Computed values

Zr₂MoCu in P4/mmm, No. 123; r2SCAN; shear modulus 39.5 GPa; Young's modulus 108 GPa; Poisson ratio 0.36; density 7.89 g/cm³; hydrostatic bulk modulus 131 GPa; universal anisotropy index 0.35
Ni2VGa in Fm-3m; r²SCAN+rVV10; net moment 0.0 μB per atom
MgHgSn₂As₄ in I4̄, No. 82, temp. 600 K; r²SCAN+rVV10; median free path (heat carriers) 25 nm; median speed (heat carriers) 1.6 km/s; median lifetime (heat carriers) 17 ps
ordered Sr₀.₂₅Ca₀.₇₅Ge in Cm, No. 8, -2% uniaxial strain parallel to [100]; r2SCAN; lowest optical phonon at the zone centre (negative if imaginary) 92.40 cm⁻¹
CsNiPdF₅ in Imma, No. 74; r²SCAN+U and HSE06; highest polar longitudinal frequency 585 cm-1
Ba₂CuMn(P₂O₇)₂ in P1, No. 1; r²SCAN+U shifted to the HSE06 gap; calculated onset above band gap 0.02 eV; onset of direct absorption at 10 per μm 4.03 eV; direct absorption at 589 nm 0.00 per μm; efficiency of an ideal solar cell 0.5 μm thick by direct absorption 1.6 %
CuInTe₂ in I4̄2d, No. 122, holes; r²SCAN + spin-orbit coupling (remark: The undoped crystal's own electrons and holes change the coefficient by 10 μV/K or more up to 10¹⁸ per cm³ at 600 K and up to 10¹⁹ at 900 K, and the second set's often at heavier doping and lower temperature too. Those values, of which some even have their sign reversed, hang on the gap, and on giving electrons and holes the same relaxation time. r2SCAN usually makes a gap too narrow. HSE06 gives these bands a gap of 0.80 eV); highest power factor over relaxation time (with a coefficient of at least 100 microvolt per K, 600 K) 16 ×10¹⁰ W/(m K² s); highest power factor over relaxation time (with a coefficient of at least 100 microvolt per K, 900 K) 37 ×10¹⁰ W/(m K² s)
Li₂MgHgSb₂ in P4̄m2, No. 115; SCAN; calculated band gap 0.2 eV
MgNiSn₂O₆ in R3, No. 146; r²SCAN+rVV10 (remark: doubtful); hole mass (harmonic mean over directions) 2.199 m_e
HfTaMo₆ in Amm2, No. 38; r2SCAN; states at the Fermi level per eV per atom of its element (Hf 5d) 0.36; states at the Fermi level per eV per atom of its element (Ta 5d) 0.34; states at the Fermi level per eV per atom of its element (Mo 4d) 0.45
C12H14Cl2I4N2Pb in P21/c; r²SCAN+rVV10; mean Bader charge (N) -1.16 e; mean Bader charge (H) 0.26 e; mean Bader charge (Pb) 1.01 e; mean Bader charge (C) 0.06 e; mean Bader charge (I) -0.61 e; mean Bader charge (Cl) -0.25 e
ZrIrPtCu in Pmmm, No. 47; r2SCAN; mean Bader basin volume (Zr) 11.5 Å³; mean Bader basin volume (Ir) 19.1 Å³; mean Bader basin volume (Pt) 19.1 Å³; mean Bader basin volume (Cu) 11.6 Å³
LiAmSiO₄ in P2₁/c, No. 14; r2SCAN; net moment 0.0 μB per atom
Li4Fe3AlO8 in R-3m; r²SCAN+U shifted to the HSE06 gap; refractive index at 589 nm (across c) 2.10; refractive index at 589 nm (along c) 1.94
Fe₅RhIr₂ in I4/mmm, No. 139; r2SCAN; interband ε2 (0.5 eV) 69; interband ε2 (0.75 eV) 60; interband ε2 (1 eV) 36; interband ε2 (1.25 eV) 28; interband ε2 (1.5 eV) 21; interband ε2 (2 eV) 22
HfCu4Au in F-43m; OFR2; calculated band gap 0.0 eV
LiPr₂O₃H in Immm, No. 71; r2SCAN; volume 12 Å³ per atom
Ta₂W₃C₅ in Amm2, No. 38, neutral W vacancy defect (VW) (site 2 of 2), 30 atoms per supercell; HSE06; density of states within about 0.4 eV of the Fermi level 0.324 states/eV per atom
ZnScF₅ in C2/c, No. 15; HSE06; calculated band gap 8.0 eV
Ba₆ZrSe₅S₃ in Fmm2, No. 42; r2SCAN; static permittivity 14
Ga₂HfCl₆ in P3̄1m, No. 162; r²SCAN+rVV10; mean electron mass 5.50 electron masses
1T-MoS₂; r²SCAN+rVV10; volume 18 Å³ per atom [lab value: MoS2 (R3m): volume 17.68 Å³/atom (diffraction)]
MnHf₃Se₆ in R3̄, No. 148; r2SCAN; states at the Fermi level 0.30 per eV per atom
Mn₂PdAl₃ in P4/mmm, No. 123, ferromagnetically ordered; MS-PBEl; net moment 0.8 μB per atom
LaPtAs in P6₃/mmc, No. 194; r2SCAN; wavelength (dip in reflectance) 520 nm; reflectance (dip in reflectance) 38 %
MnFe₄Ru in F4̄3m, No. 216; r²SCAN + spin-orbit coupling; orbital moments (spins along a, Mn) 0.011 μB; orbital moments (spins along a, Fe) 0.042 μB; orbital moments (spins along a, Ru) 0.013 μB
Heusler Pd2MnAl in Fm-3m; r2SCAN; states at the Fermi level per eV per atom of its element (Pd 4d) 0.24; states at the Fermi level per eV per atom of its element (Mn 3d) 0.31; states at the Fermi level per eV per atom of its element (Al 3p) 0.50
Na₂NpVO₆ in C2/m, No. 12; r²SCAN shifted to the HSE06 gap; calculated onset above band gap 0.10 eV; onset of direct absorption at 10 per μm 2.88 eV; direct absorption at 589 nm 0.00 per μm; efficiency of an ideal solar cell 0.5 μm thick by direct absorption 7.9 %
AgCNS in C2/c, No. 15, pressurized to 12 GPa; PBEsol; lattice constant a 7.451 Å; lattice constant b 7.409 Å; lattice constant c 7.770 Å; density 5.146 g/cm³; mean distance to the nearest neighbour 1.511 Å; shortest distance from C to its first shell of neighbours 1.169 Å [lab value: AgCNS (C2/c): a = 8.792, b = 7.998, c = 8.207 Å (293 K, X-ray diffraction, on the paper's own axes); AgCNS (C2/c) at ambient pressure: density 4 g/cm³]
Sr₅Sn₃ in I4/mcm, No. 140; r2SCAN; interband ε2 (0.5 eV) 3.5; interband ε2 (0.75 eV) 6.7; interband ε2 (1 eV) 7.7; interband ε2 (1.25 eV) 8.8; interband ε2 (1.5 eV) 11; interband ε2 (2 eV) 23
TbErAg2Se4 in Cmm2; r2SCAN (remark: 4f levels left out); calculated least direct gap 1.36 eV
BaSrAuBi in F4̄3m, No. 216; r2SCAN; density 7.689 g/cm³; mean distance to the nearest neighbour 3.537 Å; lattice constant a 8.168 Å; mean distance from the Bi site to its 8 nearest neighbours 3.537 Å